Computed values

Formula  Symmetry  System  Functional  Remark  Result  lab value
zircon-type HoPO4  -  -  DFT (PBE)  -  volume per atom 12.1 Å^3/atom  volume 11.86 Å³/atom (diffraction)
Cs2DyCl5  Pnma  -  r²SCAN+rVV10  -  CBM effective mass 1.60 mₑ  -
CsCaGaTe3  Cmcm  -  r²SCAN+rVV10  -  distance to the convex hull 38 meV/atom; cohesion energy 3.46 eV atom⁻¹; theoretical density 4.67 g/cm3; ΔHf (incl. SOC) -1.195 eV atom⁻¹  -
vertical tungsten disulfide/lead iodide heterostructure of monolayers  -  -  r²SCAN+rVV10 with HSE06 band edges  this method failed a lab check: barrier for holes  valence band offset Ev(PbI2) − Ev(WS2) -0.942 eV  -
Ag2W2O7  C2/m  -  r2SCAN meta-GGA  -  distance to the convex hull 66 meV/atom; cohesion energy 5.46 eV atom⁻¹; theoretical density 6.61 g/cm3; ΔHf (incl. SOC) -1.667 eV atom⁻¹  -
InAl2P3  Cc  -  r2SCAN meta-GGA  -  formation energy per atom -0.62 eV atom⁻¹  -
CuS  Pmmn  -  DFT-LDA  without LO-TO splitting  ω_max(Γ) 319 cm-1  CuS (P63/mmc): highest zone-centre phonon 475 cm⁻¹ (film, Raman spectroscopy)
Fr2MnI4Cl2  I4/mmm  -  HISS  -  maximum spin magnetic moment on a single atom 3.879 μ_B  -
Zr2Ta2C3  C2/m  -  DFT (PBEsol)  without LO-TO splitting  ω_max(Γ) 685 cm-1  -
La2ScPd4Si3  P-4m2  -  r2SCAN meta-GGA  -  spectral position of the reflectivity minimum 400 nm; reflectance R(λ_dip) 34 %  -
ordered Cd0.75Zn0.25S  P-43m  S(Zn) defect  r²SCAN with HSE06 band edges  -  ZPL of the conduction-band-to-defect transition (initial charge state +1) 1.48 eV; dFC (electron capture, initial charge state +1) 0.55 eV; mean phonon energy Eph for capture of an electron by the +1 charge state 23 meV; classical nonradiative multiphonon (NMP) barrier for electron capture in charge state +1 0.40 eV; luminescence peak if a centre of charge +1 captures an electron radiatively 0.93 eV; free-to-bound emission linewidth at 300 K (electron capture in charge state +1) 0.41 eV  -
SrCa5S6  C2/m  -  rev-vdW-DF2  doubtful  CBM effective mass 0.41 mₑ  -
L10 NiPd  -  double counting: fixed, kelvin: 600  PBEsol+DMFT at 600 K with a fixed double counting, paramagnetic  -  charge gap of the paramagnetic DMFT solution 0.0 eV; DMFT mass enhancement 2.20; linear specific-heat coefficient γ (DMFT, per f.u.) 30.4 mJ/(mol K²); largest persistent on-site moment along one axis in the paramagnetic DMFT solution 0.50 μ_B; maximum instantaneous local moment along a single axis (DMFT) 1.07 μ_B  -
La2Ni4CuGa3  P-4m2  -  r2SCAN meta-GGA  -  Ni–Ga nearest-neighbor distance 2.39 angstrom; Ni–Cu nearest-neighbor distance 2.45 angstrom; La–Ni nearest-neighbor distance 3.17 angstrom  -
LaCuS2  P3m1  at 2 GPa  r2SCAN meta-GGA  -  volumetric strain -2.755 %  -
Gd(SeO3)Br  Pnma  -  r2SCAN meta-GGA  -  distance to the convex hull 0.0 meV/atom; cohesion energy 4.81 eV atom⁻¹; theoretical density 5.03 g/cm3  -